DFT results

At the r2SCAN level, CoPdScSn [F-43m] shows a largest sphere-integrated spin magnetic moment of 1.71 Bohr magnetons.
According to r2SCAN+U, MnSn(BO3)2 [R-3] has a largest sphere-integrated spin magnetic moment of 4.33 Bohr magnetons.
At the r2SCAN level, Mo2Ni5Pt5 [C2/m] shows a largest sphere-integrated spin magnetic moment of 0.32 Bohr magnetons.
At the r2SCAN level, CCoGa2Ta3 [Fd-3m] shows a largest sphere-integrated spin magnetic moment of 0.36 Bohr magnetons, an avg. spin splitting (VBM − 1 eV to VBM) of 0.048 eV, a mean spin splitting ⟨ΔE_s⟩ of the empty bands (lowest 1 eV) of 0.032 eV, a maximal spin polarization P of the charge current of 11 % and an energy change from the most favourable altermagnetic order to the most favourable competing order of -0.6 meV per magnetic atom.
According to r2SCAN+U, F2MnNiO2 [P2/c] has a largest sphere-integrated spin magnetic moment of 2.51 Bohr magnetons.
According to r2SCAN+U+rVV10, BrClTi [Pmn21] has a largest sphere-integrated spin magnetic moment of 1.55 Bohr magnetons and an energy change from the most favourable altermagnetic order to the most favourable competing order of -20 meV per magnetic atom.
According to r2SCAN, LaFe2GeP [I4mm] has a largest sphere-integrated spin magnetic moment of 2.43 Bohr magnetons and an energy change from the most favourable altermagnetic order to the most favourable competing order of -146 meV per magnetic atom.
At the r2SCAN+U level, CeKO2 [R-3m] shows a largest sphere-integrated spin magnetic moment of 0.93 Bohr magnetons.
In experiments on Fe2F5(H2O)2 (phase not stated), the ordered moment is 3.86 μB (for Fe, 30 K, Fe2+, neutron powder diffraction). According to r2SCAN+U, Fe2F5·2H2O [C2/c] has a largest sphere-integrated spin magnetic moment of 4.08 Bohr magnetons, an avg. spin splitting (VBM − 1 eV to VBM) of 0.017 eV, a mean spin splitting ⟨ΔE_s⟩ of the empty bands (lowest 1 eV) of 0.007 eV and an energy change from the most favourable altermagnetic order to the most favourable competing order of 0.3 meV per magnetic atom.
According to r2SCAN, La5Fe2Al3 [Cmcm] has a largest sphere-integrated spin magnetic moment of 2.43 Bohr magnetons and an energy change from the most favourable altermagnetic order to the most favourable competing order of -5.0 meV per magnetic atom.
According to r2SCAN, NbFeB [Pmma] has a largest sphere-integrated spin magnetic moment of 1.83 Bohr magnetons and an energy change from the most favourable altermagnetic order to the most favourable competing order of -8.5 meV per magnetic atom.
At the r2SCAN level, MnZn5 [Cm] shows a largest sphere-integrated spin magnetic moment of 3.66 Bohr magnetons.
According to r2SCAN, Cr2S4V [Cm] has a largest sphere-integrated spin magnetic moment of 2.68 Bohr magnetons.
At the r2SCAN+rVV10 level, CrInS3 [Cmc21] shows a largest sphere-integrated spin magnetic moment of 2.79 Bohr magnetons and an energy change from the most favourable altermagnetic order to the most favourable competing order of -8.1 meV per magnetic atom.
In the lab, LiCuVO4 (Imma) shows an ordered moment of 0.31 μB (orthorhombically distorted inverse spinel, single crystal, for Cu, elastic neutron diffraction). According to r2SCAN+U, orthorhombic lithium copper vanadate has a largest sphere-integrated spin magnetic moment of 0.71 Bohr magnetons and an energy change from the most favourable altermagnetic order to the most favourable competing order of -8.6 meV per magnetic atom.
According to r2SCAN, Ga2Ti3V3 [Pmm2] has a largest sphere-integrated spin magnetic moment of 1.57 Bohr magnetons.
According to r2SCAN, CoY5 [C2/m] has a largest sphere-integrated spin magnetic moment of 1.58 Bohr magnetons.
According to r2SCAN, Bi6IrO12 [R-3] has a largest sphere-integrated spin magnetic moment of 1.01 Bohr magnetons.
According to r2SCAN, Ti5VZn4 [P4/mmm] has a largest sphere-integrated spin magnetic moment of 1.92 Bohr magnetons.
At the r2SCAN+U level, CFeNa2O7S [P21/m] shows a largest sphere-integrated spin magnetic moment of 3.41 Bohr magnetons.
According to r2SCAN, divanadium trisulfide [P-1] has a largest sphere-integrated spin magnetic moment of 1.74 Bohr magnetons.
According to r2SCAN+U, A-site-ordered perovskite Cu3Fe4LuO12 has a largest sphere-integrated spin magnetic moment of 3.89 Bohr magnetons.
According to r2SCAN+U, MnO6Ti2Zn [R3] has a largest sphere-integrated spin magnetic moment of 4.15 Bohr magnetons.
According to r2SCAN+U, Co3O2F4 [P21] has a largest sphere-integrated spin magnetic moment of 2.84 Bohr magnetons.
At the r2SCAN+U level, MgMnO4Zn2 [I-42m] shows a largest sphere-integrated spin magnetic moment of 4.04 Bohr magnetons.
According to r2SCAN, Al11FeY [C2/m] has a largest sphere-integrated spin magnetic moment of 1.71 Bohr magnetons.
At the r2SCAN+rVV10 level, NaPaTe2 [R-3m] shows a largest sphere-integrated spin magnetic moment of 1.47 Bohr magnetons.
According to r2SCAN+U+rVV10, MnBr2·4H2O [P21/c] has a largest sphere-integrated spin magnetic moment of 4.26 Bohr magnetons and an energy change from the most favourable altermagnetic order to the most favourable competing order of -0.3 meV per magnetic atom.
According to r2SCAN+U+rVV10, K2MnSnCl6 [P-1] has a largest sphere-integrated spin magnetic moment of 4.47 Bohr magnetons.
At the r2SCAN+U level, CuHgPu2O8 [P2/m] shows a largest sphere-integrated spin magnetic moment of 1.85 Bohr magnetons.
According to r2SCAN, MnO6Pd2 [Pnnm] has a largest sphere-integrated spin magnetic moment of 2.42 Bohr magnetons and an energy change from the most favourable altermagnetic order to the most favourable competing order of -9.4 meV per magnetic atom.
According to r2SCAN+rVV10, Br2Cl2Pa [Cmmm] has a largest sphere-integrated spin magnetic moment of 0.83 Bohr magnetons.